Calculated properties

MgVB$_{4}$ (Immm, no. 71) by r²SCAN => mean atomic volume 8.6 Å^3/atom
NaHg$_{3}$ (P6/mmm, no. 191), no spin by r²SCAN => mean atomic volume 24.8 Å^3/atom
Cu$_{3}$ScS$_{4}$ (Cmmm, no. 65) by HSE => mean atomic volume 15.9 Å^3/atom
SrSbNO2 (Ima2) by revPBE0 => mean atomic volume 13.2 Å^3/atom
body-centered cubic Pb by BEEF-vdW => mean atomic volume 33.1 Å^3/atom; vs experiment: Pb (Fm-3m): volume = 30.33 Å³/atom (diffraction)
Zn2MoO4(SeO3) (P21) by r²SCAN => mean atomic volume 13.9 Å^3/atom; vs experiment: volume = 13.87 Å³/atom (293 K, diffraction)
Ca$_{2}$MgO$_{3}$ (P2/m, no. 10) by r²SCAN => mean atomic volume 13.2 Å^3/atom
NbNi$_{3}$ (P6$_{3}$/mmc, no. 194) by GGA-PBEsol => mean atomic volume 11.9 Å^3/atom; vs experiment: NbNi3 (Pmmn): volume = 12.32 Å³/atom (diffraction)